{"formula": "Sr2TiZrO6", "sg": "C2/m", "xc": "PBEsol", "lowest optical phonon at the zone centre (negative if imaginary) [cm⁻¹]": 60.92, "mean electronic relative permittivity": 5.363, "long-wavelength refractive index (mean over directions)": 2.316}
{"formula": "KSnSeS2", "sg": "P1", "xc": "PBEsol", "electron effective mass [electron masses]": 0.60}
{"formula": "Ce2Se2BrCl", "sg": "P-4m2", "case": "+1% axial strain in the [001] direction", "xc": "PBEsol", "volume [Å³ per atom]": 24.4}
{"formula": "Ti2FeN", "sg": "P6_3/mmc", "xc": "PET-OMat-S (machine-learned potential)", "lowest optical phonon at the zone centre (negative if imaginary) [cm⁻¹]": 50.33}
{"formula": "LaCoO3", "sg": "R-3c", "experiment": "formation enthalpy = -1232 kJ/mol, or -2.554 eV/atom (powder, 298.15 K, acid solution calorimetry)", "xc": "PBEsol", "formation energy [eV per atom]": -2.32}
{"formula": "Cd6SSe4Te", "sg": "P3m1", "xc": "Stillinger-Weber (force field)", "lowest optical phonon at the zone centre (negative if imaginary) [cm⁻¹]": 33.12}
{"formula": "Zr6NiAs2", "sg": "P-62m", "xc": "r²SCAN", "quadrupole coupling size (As) [MHz]": 3.33, "highest NQR line (As) [MHz]": 1.66}
{"formula": "Zr2FeRh", "sg": "Fm-3m", "case": "double counting: fixed, bands: r2scan, kelvin: 600", "xc": "r²SCAN+DMFT at 600 K with a fixed double counting", "magnetic ions' share of the states at the poorer edge of the gap by DMFT, taken as 0 if there is no gap or a wide band sets it [%]": 0.00}